Simulation summary

Calculations on rhombohedral La2IrAl3 (space group R-3m, rhombohedral) with DFT-r2SCAN yield a formation enthalpy of -0.67 eV atom⁻¹.

With LAK, we obtain for trigonal Ag3HF2 (space group P-3m1, trigonal) (remark: doubtful: it includes the strain energy of another functional's geometry) a formation enthalpy of -0.89 eV atom⁻¹.

With r²SCAN+rVV10, we obtain for monoclinic C11H19NO (space group P21, monoclinic) a formation enthalpy of -0.17 eV atom⁻¹.

Calculations on tetragonal Li5PO (space group P4/mmm, tetragonal) with DFT-HSE06 yield a formation enthalpy of -1.09 eV atom⁻¹.

Calculations on rhombohedral MgTiN2 (space group R-3m, rhombohedral) with DFT-r2SCAN yield a formation enthalpy of -1.56 eV atom⁻¹.

Calculations on rhombohedral Sc4CoIr2Zn (space group R-3m, rhombohedral) with DFT-r2SCAN yield a formation enthalpy of -0.77 eV atom⁻¹.

Calculations on monoclinic Pb3AsI3 (space group P21/m, monoclinic) with r²SCAN+rVV10 yield a formation enthalpy of -0.52 eV atom⁻¹.

With DFT-r2SCAN, we obtain for orthorhombic PbSi3CGe3 (space group Pmm2, orthorhombic) a formation enthalpy of 0.27 eV atom⁻¹.

Calculations on rhombohedral TlAg2InBr6 (space group R3, rhombohedral) with r²SCAN+rVV10 yield a formation enthalpy of -0.73 eV atom⁻¹.

With PET-OMat (a learned potential that was trained on PBE), at its own relaxed structure and not DFT's, we obtain for beta-SeCl4 a formation enthalpy of -0.35 eV atom⁻¹. Measurements on it find a formation enthalpy of -45 kcal/mol (298 K).

Calculations on 2H-SiC with DFT-r2SCAN yield a formation enthalpy of -0.29 eV atom⁻¹. Measurements on SiC (3C, F-43m) find a formation enthalpy of -66.9 kJ/mol (300 K).

With DFT-r2SCAN, we obtain for monoclinic Fe2Rh4Ir3 (space group C2/m, monoclinic) a formation enthalpy of -0.10 eV atom⁻¹.

With DFT-r2SCAN, we obtain for tetragonal Lu2Pd3ZnSi4 (space group P-4m2, tetragonal) a formation enthalpy of -0.76 eV atom⁻¹.

With DFT (LDA), we obtain for monoclinic Hg2MgSeTe2 (space group Cm, monoclinic) (remark: doubtful: it includes the strain energy of another functional's geometry) a formation enthalpy of -0.39 eV atom⁻¹.

With DFT-HSE06, we obtain for tetragonal MgTaIr2 (space group P4/mmm, tetragonal) a formation enthalpy of -0.65 eV atom⁻¹.

Calculations on rhombohedral Pb3ZnS2Te2 (space group R3m, rhombohedral) with PET-OMat-S (machine-learned potential) yield a formation enthalpy of -0.37 eV atom⁻¹.

With r²SCANh, we obtain for tetragonal spinel LiZnNbO4 a formation enthalpy of -2.49 eV atom⁻¹.

Calculations on tetragonal TaNi15Ge4 (space group P4/mmm, tetragonal) with DFT-r2SCAN yield a formation enthalpy of -0.27 eV atom⁻¹.

Calculations on monoclinic PON (space group Cc, monoclinic) with DFT-r2SCAN yield a formation enthalpy of -1.28 eV atom⁻¹. Experiment gives PON (alloy, I-42d) a formation enthalpy of -371.7 kJ/mol (298 K, high-temperature solution calorimetry in sodium molybdate melt).

Calculations on Ca3MgSe4 (space group Pm-3m) with r²SCAN+rVV10 yield a formation enthalpy of -2.08 eV atom⁻¹.

With DFT-r2SCAN, we obtain for L10 TiIr a formation enthalpy of -0.95 eV atom⁻¹.

With r²SCAN+U, we obtain for Ac2FeNpO8 (space group P-1) a formation enthalpy of -2.94 eV atom⁻¹.

With RPA@r²SCAN, we obtain for HgBiAs (space group R3m) (remark: doubtful: it includes the strain energy of another functional's geometry) a formation enthalpy of 0.11 eV atom⁻¹.

Calculations on tetragonal Ca5In4Ge (space group P4/mmm, tetragonal) with DFT-r2SCAN yield a formation enthalpy of -0.57 eV atom⁻¹.

Calculations on orthorhombic YRuP (space group Pnma, orthorhombic) with DFT-r2SCAN yield a formation enthalpy of -1.13 eV atom⁻¹.

With DFT-PBEsol, we obtain for Mn3HgS2Te2 (space group P3m1) (remark: not the ground state) a formation enthalpy of -0.09 eV atom⁻¹.

With SevenNet-l3i5 (machine-learned potential), we obtain for tetragonal ScPt5S (space group P4/mmm, tetragonal) a formation enthalpy of -0.61 eV atom⁻¹.

Calculations on hexagonal PrCuIn (space group P-62m, hexagonal) with DFT-r2SCAN yield a formation enthalpy of -0.45 eV atom⁻¹.

With MS2, we obtain for V3MoGe8 (space group Immm) (remark: doubtful: it includes the strain energy of another functional's geometry) a formation enthalpy of -0.25 eV atom⁻¹.

With BEEF-vdW, we obtain for cubic ZrRuNiZn (space group F-43m, cubic) a formation enthalpy of -0.38 eV atom⁻¹.

Calculations on rhombohedral BAlPSb (space group R3m, rhombohedral) with DFT-r2SCAN yield a formation enthalpy of -0.17 eV atom⁻¹.

With DFT-r2SCAN, we obtain for tetragonal Ga3AlN4 (space group P-4m2, tetragonal) a formation enthalpy of -0.89 eV atom⁻¹.